Experimental results

[measured] TbSi2Os2 (I4/mmm, 10 atoms per cell, diffraction): cell volume V = 164.4 Å³, or 16.44 Å³ per atom